r²SCAN+U run on NiNa₃K₃F₈ in R-3m finished: energy above hull = 50 meV/atom, density = 2.84 g/cm³
G₀W₀@r²SCAN+U run on VTi₂O₄ in Fdd2, start: r²SCAN+U finished: splitting of the conduction edge between the spins by G0W0 from r2SCAN+U = 0.50 eV, splitting of the valence edge between the spins by G0W0 from r2SCAN+U = 0.08 eV
r²SCAN+rVV10 run on cubic LaPt₂ (110)/pyrochlore La₂Zr₂O₇ (110) junction (remark: this method failed a lab check: work of separation) finished: work of separation = 1.07 J/m²
r²SCAN+rVV10 run on Rb2CaHfTe4 in P2/m finished: electron mass (along b) = 0.19 m_e, electron mass (along [101]) = 1.5 m_e, electron mass (at 7° from [10−1]) = 26 m_e
r²SCAN+U run on MoTaSn₂O₆ in Fm-3m finished: volume = 13.3 Å³ per atom
r2SCAN run on Ca₂SF₂ in P-3m1 finished: rms displacement along one axis at 0 K (Ca) = 0.048 Å, rms displacement along one axis at 0 K (S) = 0.050 Å, rms displacement along one axis at 0 K (F) = 0.064 Å
HSE06 run on AlIrZrMg in F-43m, same cell size and shape as MgZrIrIn finished: lowest optical phonon at the zone centre (negative if imaginary) = 117.7 cm⁻¹
HSE06 run on hexagonal delafossite ScCuO₂ finished: computed least direct gap = 3.75 eV; vs measured: ScCuO2 (3-layer polytype, R-3m): optical gap 3.88 eV (powder, UV-vis absorption spectra)
vdW-DF-cx run on Sr2PtH4 in I4/mmm finished: formation energy = -0.73 eV per atom
PBEsol run on In₃Ag₂Ir in P2/m finished: lowest optical phonon at the zone centre (negative if imaginary) = 45.62 cm⁻¹
r2SCAN run on TiSc₂Li₂S₆ in C2/m finished: field gradient Vzz (Li) = -0.031 ×10²¹ V/m², field gradient's asymmetry (Li) = 0.29, quadrupole coupling size (Li) = 0.030 MHz, highest NQR line (Li) = 0.015 MHz, field gradient Vzz (Sc) = 0.60 ×10²¹ V/m², field gradient's asymmetry (Sc) = 0.34
r2SCAN run on SrEuCmNbO₆ in P-1 finished: site moments (Eu) = 6.64 μB
MGGAC run on AlCoIrMn(110) in F-43m, 10.3 Å thick film finished: magnetic moment = 1.19 μB per atom
r²SCAN shifted to the HSE06 gap run on GaScMnS₄ in Pnma finished: computed onset above band gap = 0.30 eV, onset of direct absorption at 10 per μm = 2.98 eV, direct absorption at 589 nm = 0.00 per μm, efficiency of an ideal solar cell 0.5 μm thick by direct absorption = 10.9 %
r2SCAN run on BiInNa₂I₆ in R3 finished: hole mass (harmonic mean over directions) = 0.460 m_e
HSE06 + spin-orbit coupling run on InAg₂BSe₄ in I-4 finished: undoped Seebeck coefficient (900 K) = -611 μV/K